## C5H5Ag2Cl2NS (P2_1/c, No. 14)
r2SCAN+rVV10 results
volume: 12.8 Å³/atom
measured: volume 13.36 Å³/atom (293 K, diffraction)

## γ′-AlNi3 (Pm-3m, No. 221), -1.6% uniaxial strain along [111]
PET-OMat-S (machine-learned potential) results
volume: 11.1 Å³/atom

## Co2N2U (I4_1/amd, No. 141)
r²SCAN results
volume: 12.3 Å³/atom

## Sr3Si0.625Ge0.375O (Pnma, No. 62), random substitutional alloy
r2SCAN+rVV10 results
volume: 25.4 Å³/atom